## vanadium oxide (V$_2$O$_5$) (space group Cmcm)
GW (G₀W₀@r²SCAN) results
computed E$_g$: 3.93 eV
measured: V2O5 (Pmmn): band gap = 2.4 eV

## indium gallium sulfide (InGaS$_3$) (space group Cmc2$_1$)
GW (G₀W₀@r²SCAN) results
computed E$_g$: 3.03 eV
measured: InGaS3 (P61): band gap = 2.73 eV (imaging spectroscopic ellipsometry)

## Mg$_2$SnGeP$_4$ (space group I-4)
r2SCAN results
computed E$_g$: 1.87 eV

## ZnBe$_2$Si$_3$N$_6$ (space group Pm)
DD-RSH-CAM with spin-orbit coupling results
computed E$_g$: 5.59 eV

## intermetallic W$_5$Mo$_4$ (space group I4/mmm), external pressure of 10 GPa
HSE06 results
computed E$_g$: 0.00 eV

## GaAlNP (space group P3m1), -2.25% uniaxial strain along [11-20], other dimensions held
rSCAN results
computed E$_g$: 0.00 eV

## intermetallic GaRh$_3$ (space group I4/mmm)
HSE06 results
computed E$_g$: 0.00 eV

## 2H-SnS2 (space group P-3m1), +3.6% shear strain between [1-100] and [11-20]
TASK results
computed E$_g$: 2.17 eV
measured: unstrained SnS2 (P-3m1): band gap = 2.31 eV

## NbWGa (space group I4mm)
PBEsol results
computed E$_g$: 0.00 eV

## β-cristobalite SiO$_2$ (space group I-42d)
r²SCANh results
computed E$_g$: 7.43 eV
measured: SiO2 (phase not stated): band gap = 9.0 eV (indirect)

## potassium barium cadmium bromide (K$_2$BaCdBr$_6$) (space group R3)
r²SCAN+rVV10 results
computed E$_g$: 4.16 eV

## intermetallic Rh$_2$ZnIn (space group P4/mmm), lattice parameters set to Rh$_2$ZnAl values
r2SCAN results
computed E$_g$: 0.00 eV

## PdIn2 (space group I4/mcm), -1.6% biaxial strain in the (100) plane
r2SCAN results
computed E$_g$: 0.00 eV

## NbOsRh2 (space group C2/m)
vdW-DF results
computed E$_g$: 0.00 eV

## Pt3Al5 (space group Cmmm)
LDA results
computed E$_g$: 0.00 eV

## Ba$_2$Sr$_2$Se$_3$Te (space group I4/mmm), external pressure of 6 GPa
HSE06 results
computed E$_g$: 2.30 eV